{"formula": "MgTiN2", "sg": "R-3m", "xc": "MACE-MPA-0 (machine-learned potential)", "mean atomic volume [A^3/atom]": 9.9}
{"formula": "SrPt₃Ga₂", "sg": "P6/mmm", "xc": "mBEEF", "mean atomic volume [A^3/atom]": 18.0}
{"formula": "NaSbTe2", "sg": "R-3m", "xc": "r2SCAN+rVV10", "mean atomic volume [A^3/atom]": 31.0}
{"formula": "BeCo2O4", "sg": "Fd-3m", "xc": "HSEsol", "mean atomic volume [A^3/atom]": 7.8}
{"formula": "CaPt₂Si₂", "sg": "I4/mmm", "xc": "r2SCAN", "mean atomic volume [A^3/atom]": 17.4}
{"formula": "Pt₈SiB₂", "sg": "C2/m", "xc": "r2SCAN", "mean atomic volume [A^3/atom]": 14.2}
{"formula": "Ti₂O(AsO₄)₂·H₂O", "sg": "C2", "xc": "r2SCAN", "mean atomic volume [A^3/atom]": 11.5}
{"formula": "W₂VC₂Si", "sg": "Amm2", "xc": "r2SCAN", "mean atomic volume [A^3/atom]": 11.8}
{"formula": "K₆OBr₂Cl₂", "sg": "C2/m", "xc": "r2SCAN+rVV10", "mean atomic volume [A^3/atom]": 32.8}
{"formula": "RbCdP", "sg": "P6₃/mmc", "xc": "vdW-DF", "mean atomic volume [A^3/atom]": 32.5}
{"formula": "Sb2AsTe2", "sg": "C2/m", "xc": "r2SCAN+D3(BJ)", "mean atomic volume [A^3/atom]": 30.3}
{"formula": "TiAg", "sg": "P4/mmm", "xc": "EAM (force field)", "mean atomic volume [A^3/atom]": 17.7, "experimental value": "volume = 17.17 Å³/atom (diffraction)"}
{"formula": "CoIrSb₂Te₂", "sg": "P2₁", "xc": "LDA+U", "mean atomic volume [A^3/atom]": 20.4}
{"formula": "scheelite-type strontium molybdate", "sg": "I4₁/a", "case": "at 4 GPa", "xc": "vdW-DF2", "mean atomic volume [A^3/atom]": 14.9, "experimental value": "SrMoO4 (I41/a) at ambient pressure: volume = 14.71 Å³/atom (diffraction)"}
{"formula": "Co₄CuSn₅", "sg": "P4/mmm", "xc": "PBEsol", "mean atomic volume [A^3/atom]": 15.7}
{"formula": "InGa₃N₄", "sg": "P-4m2", "case": "uniaxial [100] strain of +1.5%", "xc": "GFN1-xTB (tight binding)", "mean atomic volume [A^3/atom]": 13.9}
{"formula": "CoInSi", "sg": "P2₁/m", "case": "+2% (010) biaxial strain", "xc": "PBEsol", "mean atomic volume [A^3/atom]": 15.5}
{"formula": "WAlO₄", "sg": "Immm", "case": "at 10 GPa", "xc": "PBEsol", "remark": "doubtful: the cells may differ in a second way, such as a distortion that only some of them made, so their differences needn't come from the stated change", "mean atomic volume [A^3/atom]": 9.7, "experimental value": "WAlO4 (C2/m) at ambient pressure: volume = 9.78 Å³/atom (diffraction)"}
{"formula": "Sn", "sg": "Fm-3m", "xc": "r2SCAN", "mean atomic volume [A^3/atom]": 27.3, "experimental value": "Sn (I41/amd): volume = 27.05 Å³/atom (diffraction)"}
{"formula": "Ca₄PdAu₃", "sg": "I4/mmm", "xc": "r2SCAN", "mean atomic volume [A^3/atom]": 23.0}
{"formula": "MgGaAlSeSTe2", "sg": "P1", "case": "+1.5% biaxial strain in the (010) plane", "xc": "r2SCAN", "mean atomic volume [A^3/atom]": 28.8}
{"formula": "TaAlCu₄", "sg": "F-43m", "xc": "mBEEF", "mean atomic volume [A^3/atom]": 12.8}
{"formula": "Tl₂AgCuCl₅", "sg": "Cmc2₁", "xc": "r2SCAN+U+rVV10", "mean atomic volume [A^3/atom]": 24.5}
{"formula": "CsYCoS3", "sg": "Cmcm", "xc": "r2SCAN+rVV10", "mean atomic volume [A^3/atom]": 26.3}